Calculated properties

When LaFeGa2 (Cmmm) is calculated with r²SCAN, the V/N is 21.0 Å³/atom.

When ordered Hf₀.₅Ti₀.₅O₂ (P4̄2₁m) is calculated with PET-OMat-S+D3(BJ) (machine-learned potential), the V/N is 11.5 Å³/atom.

When Ca₃Ga₂Si₃O₁₂ garnet is calculated with r²SCAN+rVV10, the V/N is 10.7 Å³/atom. As measured, Ca3Ga2Si3O12 (Ia-3d) has a volume of 10.85 Å³/atom (diffraction).

We ran r²SCAN+rVV10 on K₂Li₂TiSe₄ (I4̄2m) and found that its V/N is 32.1 Å³/atom.

When Tl₇SbH₁₂ (Pm) is calculated with r²SCAN, the V/N is 22.7 Å³/atom.

When WPd₃ (P6₃/mmc) is calculated with GGA-PBEsol, the V/N is 14.6 Å³/atom.

We ran r²SCAN+U on ScCr₂W₂O₃F₉ (R32) and found that its V/N is 13.2 Å³/atom.

We ran r²SCAN+U on SnV2O5 (C2/c) and found that its V/N is 11.2 Å³/atom.